DFT results

[AM05] MgS (space group P63mc), -2.25% biaxial strain in the (11-20) plane: hole effective mass (harmonic mean over directions) = 0.687 m₀
[hybrid DFT (HSE06)] SrNpN3 (space group Ibam): computed direct gap Eg^dir = 1.30 eV
[hybrid DFT (HSE06)] rock-salt PbTe: computed direct gap Eg^dir = 1.20 eV; vs measured: smallest direct gap 0.32 eV (rocksalt, 300 K, direct)
[PET-OMAD-S (machine-learned potential)] Cs2AgBiI4Br2 (space group I4/mmm): formation energy from the elements = -1.08 eV/atom
[PET-OMat-S (machine-learned potential)] rutile SnO2, +4.5% biaxial strain in the (001) plane: average volume per atom = 13.5 Å3/atom; vs measured: unstrained SnO2 (P42/mnm): volume 11.92 Å³/atom (diffraction)
[DFT-PBEsol] FeCo2Ni (space group P4/mmm): lattice parameter a = 3.477 Å, c = 3.502 Å, volumetric mass density = 9.115 g cm⁻³, avg. NN distance rNN = 2.459 Å
[rev-vdW-DF2] Dy2O2IBr (space group P4mm) (remark: 4f moments left out): magnetization M = 0.00 Bohr magnetons per atom
[r2SCAN+rVV10] CuTiS2 (space group R3m): average volume per atom = 16.2 Å3/atom
[r2SCAN+D4] PtCOCl2 (space group P21/c): volumetric mass density = 4.15 g cm⁻³, formation energy ΔEcp relative to the most competing phases = 73 meV per atom
[G0W0@r2SCAN] KSnCl3 (space group P212121), start: r²SCAN: smallest direct energy gap from single-shot GW with r²SCAN orbitals and eigenvalues = 5.62 eV, r2SCAN-based G0W0 direct–fundamental gap difference = 0.34 eV
[DFT (r2SCAN)] YbMgBi2 (space group P4/nmm) (remark: the magnetic order is undecided): largest site-resolved magnetic moment = 0.08 μB, μ0M = 0.01 T, absolute spin polarisation at the Fermi level = 70 %, ferromagnetic stabilization energy relative to the lowest competing magnetic order = 0.0 meV per magnetic atom
[DFT (r2SCAN)] BaAg2Sn2 (space group I4/mmm): magnetization M = 0.00 Bohr magnetons per atom
[r2SCAN+rVV10] TlAuI3 (space group P21/c): formation energy from the elements = -0.34 eV/atom
[r2SCAN+rVV10] VI2Br (space group C2/m) (remark: the magnetic order is undecided): largest site-resolved magnetic moment = 1.91 μB, μ0M = 0.18 T, ferromagnetic stabilization energy relative to the lowest competing magnetic order = 0.0 meV per magnetic atom
[vdW-DF-cx] TlOH (space group Pnma): volumetric mass density = 8.25 g cm⁻³; vs measured: TlOH (phase not stated): density 7.44 g/cm³ (298 K)
[r2SCAN+rVV10] BaHgGeS4 (space group Ama2): formation energy from the elements = -1.04 eV/atom